Calculated properties

[r2SCAN meta-GGA] Sc2S3 (Pnma): theoretical minimum direct energy gap = 1.93 eV [experimental value: Sc2S3 (Fddd): band gap 2.53 eV (powder, diffuse reflection spectroscopy)]
[r2SCAN+U] SrFeAlO4 (I-4): theoretical minimum direct energy gap = 3.21 eV